Simulation summary

crystal	space group	system	theory	remark	result	experiment
Ba1 Te4 Y2	Pnma	Y-on-Ba antisite, in the growth limit that most favours this defect	r2SCAN+rVV10 with HSE06 band edges	-	formation energy in the +1 charge state with the Fermi level at the valence band maximum -0.51 eV; formation energy in the 0 charge state with the Fermi level at the valence band maximum 0.88 eV	-
Co1 Ni2 Zn1	I4/mmm	(1 0 0) face, film 3.5 angstroms in thickness	HSE12	doubtful: the cells may be in different spin or electronic states, so their differences needn't come from the stated change	work function Φ 4.17 eV	-
HZO	Pc	defect pair of a F dopant on an O site and a Si dopant on a Hf site, modeled as an ordered alloy	HSE06 hybrid DFT	some electrons of F_O–Si_Hf(-2) may be the host's own; some electrons of F_O–Si_Hf(-3) may be the host's own	(-2/-3) triple acceptor level above the valence band 5.37 eV; (-2/-3) triple acceptor level below the conduction band 0.21 eV	-
triiron aluminide	I4/mmm	-2% biaxial strain parallel to (001)	OFR2	-	density of states within about 0.2 eV of the Fermi energy 0.776 states/eV per atom; spin polarisation of the electronic states near the Fermi level -57.47 %; maximum local spin moment 2.334 μB	unstrained Fe3Al (Fm-3m): ordered moment = 2.18 μB (for Fe)
Ba1 Ga2 La1 O6	Fm-3m	-	DFT-LDA	-	density of states within about 0.2 eV of the Fermi energy 0.876 states/eV per atom	-
CuAl2-type Ta2Ni	-	-	HSE06 hybrid DFT	-	calculated band-gap energy 0.00 eV	band gap = 0 eV (C16, a metal, no gap)
BaCaSr2Zn2Bi4	Cm	+1.5% biaxial strain in the (001) plane	PET-OMat-S (machine-learned potential)	-	total energy per atom referenced to zero strain 2.176 meV/atom; half-trace of the in-plane stress tensor (compression negative) 0.672 GPa	-
Dy1 Li1 O2	Pnma	-	r2SCAN shifted to the HSE06 gap	-	refractive index n along [100] at λ = 589 nm 1.86; refractive index along the b axis at 589 nm 1.90; refractive index for 589 nm light polarised parallel to the c-axis 1.83	-
BaGa2Te4	P4/nbm	-	r2SCAN+rVV10	-	total magnetic moment per atom 0.00 μB per atom	-
B3 In1 N4	P-43m	at 6 GPa	r2SCAN meta-GGA	-	lowest ω_opt(Γ) (< 0 if imaginary) 279.1 cm-1; direction-averaged lattice contribution to the thermal conductivity at 300 K 14.58 W/(m K); mean phonon thermal conductivity κ_ph at 300 K, excluding phonon-isotope scattering 14.70 W/(m K)	-
Ag1 Ba2 Pd2	C2/c	same cell size and shape as Sr2Pd2Ag	r2SCAN meta-GGA	-	bulk modulus 71 GPa	-
B1 P1 Se4	P222	-	HSE06 hybrid DFT	-	calculated minimum direct energy gap 2.16 eV; calculated band gap including spin-orbit coupling 2.14 eV	-